zircon-type ScVO$_4$ (space group #141) by DFT (LDA) → volume 11.4 A^3/atom [lab value: volume 11.79 Å³/atom (296 K, diffraction)]
Zr2Fe3Al (space group R-3m) by DFT (r2SCAN) → volume 15.3 A^3/atom
HfTaAl4 (space group F-43m) by MS-B86bl → volume 16.4 A^3/atom
potassium iron neptunium oxide K$_4$FeNp$_3$O$_{12}$ (space group #229) by DFT (r2SCAN) → volume 14.7 A^3/atom
MgCu$_2$SiS$_4$ (space group #121), +1.5% isotropic strain within the (001) plane by r2SCAN+D3(BJ) → volume 18.4 A^3/atom [lab value: unstrained MgCu2SiS4 (Pmn21): volume 18.83 Å³/atom (293 K, diffraction)]
uranium nickel phosphide UNiP$_2$ (space group #129) by PET-OMat-S (machine-learned potential) → volume 15.8 A^3/atom
Hf-Zr-Ag compound HfZr$_2$Ag (space group #65) by hybrid DFT (HSE06) → volume 21.6 A^3/atom
AlInSbBi (space group #25), -2.4% isotropic strain within the (010) plane by DFT (PBEsol) → volume 32.3 A^3/atom
FeIrGa (space group C2/m) by r2SCAN+rVV10 → volume 13.4 A^3/atom
cadmium zinc selenide CdZnSe$_2$ (space group #156) by Stillinger-Weber (force field) → volume 25.1 A^3/atom
Mn2Co2GaGe (space group Pmc21) by DFT (r2SCAN) → volume 12.7 A^3/atom
Sr2Ni4SnSb3 (space group P-4m2) by DFT (r2SCAN) → volume 20.5 A^3/atom
La$_2$MgMn$_2$P$_2$N$_2$ (space group #139) by DFT (r2SCAN) → volume 17.2 A^3/atom
c-TiS$_2$ by DFT (r2SCAN) → volume 19.7 A^3/atom [lab value: TiS2 (C2/m): volume 39.12 Å³/atom (diffraction)]
Zr-Fe-Rh-Ga compound ZrFeRhGa (space group #216) by DFT (r2SCAN) → volume 14.6 A^3/atom
SbBr$_3$ (space group #2), external pressure of 3 GPa by rVV10 → volume 30.0 A^3/atom [lab value: SbBr3 (P212121) at ambient pressure: volume 34.39 Å³/atom (diffraction)]